Calculated properties

At the HSE level, Cu4ZnCdGe2S2Se6 (Cm, monoclinic) shows a lattice parameter a of 11.09 Å, a lattice constant b of 7.966 Å, a cell length c of 7.926 Å, a crystal density of 5.289 g/cm³, an average nearest-neighbour interatomic distance of 2.344 Å and a β angle of the conventional unit cell of 90.41 deg.

At the r²SCAN level, Pb2SnZnSe4 (Pm, monoclinic) shows a lattice parameter a of 7.209 Å, a lattice constant b of 3.998 Å, a cell length c of 9.099 Å, a crystal density of 6.038 g/cm³, an average nearest-neighbour interatomic distance of 2.628 Å and a β angle of the conventional unit cell of 106.5 deg.

According to HSE, ZnAl4As4Se (R3m, rhombohedral) has a lattice parameter a of 4.021 Å, a cell length c of 49.26 Å, a crystal density of 3.987 g/cm³ and an average nearest-neighbour interatomic distance of 2.441 Å.

At the r²SCAN level, NaBiSTe (R3m) shows a lattice parameter a of 4.255 Å, a cell length c of 21.62 Å, a crystal density of 5.754 g/cm³ and an average nearest-neighbour interatomic distance of 2.953 Å.

At the r²SCAN level, Mg2Pb (Fm-3m, cubic) shows a lattice parameter a of 6.828 Å. Measurements on Mg2Pb (Fm-3m) find a = 6.836 Å (antifluorite, 298 K).

According to r²SCAN, ordered Sn0.9Si0.1 (R3m, rhombohedral) ((0001) in-plane biaxial strain of +3%) has a lattice parameter a of 4.706 Å, a cell length c of 55.17 Å, a crystal density of 5.162 g/cm³, an average nearest-neighbour interatomic distance of 2.798 Å, a minimum first-shell distance around Sn of 2.618 Å and a longest Sn–neighbour distance in the first coordination sphere of 2.868 Å.

According to BLYP, Mn2SiO4 (Pnma) has a lattice parameter a of 10.780 Å, a lattice constant b of 6.339 Å and a cell length c of 4.974 Å. Measurements on it find a = 10.599, b = 6.253, c = 4.901 Å (neutron powder diffraction, on the paper's own axes).

At the r²SCAN level, a Ga-on-Hg substitution in MgCd2HgSe4 (I-42m, tetragonal) (1 of 5 replaced) shows a lattice parameter a of 6.079 Å and a cell length c of 12.23 Å.